{"compound": "pyrite-type PtAs2", "system": "germanium-on-arsenic substitution", "method": "HSE06", "(1−/0) defect level above the top of the valence band [eV]": 0.00, "(1−/0) defect level below the bottom of the conduction band [eV]": 0.61}
{"compound": "Ni5O8(110) slab", "space_group": "C2/m", "system": "outermost layer O, subsurface O and Ni", "method": "r2SCAN+U", "local moment on the nickel atoms nearest the surface [μ_B]": 1.68}
{"compound": "sillenite Bi12SiO20", "method": "RPBE", "volume per atom [Å^3/atom]": 17.3, "experimental value": "volume 15.63 Å³/atom (diffraction)"}
{"compound": "Rb5ErHfMo6O24", "space_group": "R-3c", "method": "r2SCAN", "per-atom electron population of the occupied Mo(4d) states": 3.4, "occupied Mo 4d band center relative to the valence band maximum [eV]": -3.37, "per-atom electron population of the occupied O(2p) states": 4.8, "occupied O 2p band center relative to the valence band maximum [eV]": -1.72}
{"compound": "SiAsS", "space_group": "P-1", "method": "HSE06+SOC", "Seebeck coefficient S (undoped, DOS scattering, 900 K) [uV/K]": -294}
{"compound": "PuReB4", "space_group": "Pbam", "method": "r2SCAN", "formation enthalpy [eV per atom]": -0.57}
{"compound": "matlockite (PbClF)", "space_group": "P4/nmm", "system": "hole transport", "method": "HSE06+SOC", "S (900 K, doping 1e+18 cm⁻³) [uV/K]": 803, "S (900 K, doping 1e+19 cm⁻³) [uV/K]": 604, "S (900 K, doping 1e+20 cm⁻³) [uV/K]": 406, "S (900 K, doping 1e+21 cm⁻³) [uV/K]": 213}
{"compound": "Ca5(AsO4)3F", "space_group": "P-1", "system": "electrons", "method": "HSE06+SOC", "peak τ-scaled power factor σS²/τ at 300 K [×10¹⁰ W/(m K² s)]": 2.9, "peak τ-scaled power factor σS²/τ at 600 K [×10¹⁰ W/(m K² s)]": 7.7, "peak τ-scaled power factor σS²/τ at 900 K [×10¹⁰ W/(m K² s)]": 14}
{"compound": "Sr2NbN3", "space_group": "C2/c", "system": "hole transport", "method": "r2SCAN+SOC", "S (600 K, doping 1e+18 cm⁻³) [uV/K]": 744, "S (600 K, doping 1e+19 cm⁻³) [uV/K]": 546, "S (600 K, doping 1e+20 cm⁻³) [uV/K]": 350, "S (600 K, doping 1e+21 cm⁻³) [uV/K]": 163}
{"compound": "ordered Bi2Te0.5S2.5", "space_group": "C2/m", "system": "conduction-band electrons", "method": "r2SCAN+SOC", "remark": "The undoped crystal's own electrons and holes change the coefficient by 10 μV/K or more up to 10¹⁸ per cm³ at 300 K, up to 10¹⁹ at 600 K and up to 10²⁰ at 900 K, and the second set's often at heavier doping and lower temperature too. Those values hang on the gap, and on giving electrons and holes the same relaxation time. r2SCAN usually makes a gap too narrow. HSE06 gives these bands a gap of 0.33 eV", "S (300 K, doping 1e+18 cm⁻³) [uV/K]": -352, "S (300 K, doping 1e+19 cm⁻³) [uV/K]": -201, "S (300 K, doping 1e+20 cm⁻³) [uV/K]": -66}
{"compound": "In2O3(100)/La2SiO5(100) interface", "method": "r2SCAN+rVV10 with HSE06 band edges", "valence band offset ΔE_v (positive if lower in the substrate) [eV]": 0.06, "conduction band offset ΔE_c (positive if lower in the substrate) [eV]": -3.58}
{"compound": "TaNb2Ir", "space_group": "Ama2", "method": "r2SCAN", "avg. Bader vol. (Ta) [Å^3]": 15.3, "avg. Bader vol. (Nb) [Å^3]": 14.6, "avg. Bader vol. (Ir) [Å^3]": 23.6}